BaLaMg2Ru in P4/mmm was studied in DFT (r2SCAN), where its D(E_F) equals 0.79 per eV per atom.
Within r2SCAN+rVV10, Cs2CoFeSe4 in Fddd is found to have a volume of 31 Å³ per atom.
Within hybrid DFT (HSE06), S on N's site next to Si on B's site in BN in F-43m is found to have a (2+/+) level relative to the valence band maximum of 4.23 eV, a (2+/+) level's depth below the conduction band minimum of 1.57 eV, a (+/0) level relative to the valence band maximum of 4.67 eV and a (+/0) level's depth below the conduction band minimum of 1.12 eV.
tetragonal ordered Ba2.5Ca0.5Mg2 in P4/mmm was studied in MACE-MPA-0 (machine-learned potential), where its bulk modulus equals 17 GPa.
P4/nmm ZrSiSe(001) on I-43d Bi4Ge3O12(100), fit 2 was studied in r2SCAN+rVV10 (remark: this method failed a lab check: work of separation), where its work of separation equals 0.438 J m⁻².
Within GW (G₀W₀@HSE06), trigonal Zn2CaSb2 in P-3m1 is found to have a theoretical direct band gap of 0.68 eV, a spectral weight of the quasiparticle peak at the VBM of 0.79 and a Z factor at the conduction band edge of 0.79. Experiment gives Zn2CaSb2 (P-3m1) a band gap of 0.26 eV (polycrystal, thermal gap from the Seebeck maximum).
orthorhombic Re2VO9 in Cmc21 was studied in r2SCAN+U+rVV10 and HSE06, where its C44 equals 22.0 GPa, its C55 equals 25.7 GPa and its C66 equals 29.7 GPa.
Within DFT (r2SCAN), Ba2Cu3Si5 in Ibam is found to have a volume of 19 Å³ per atom.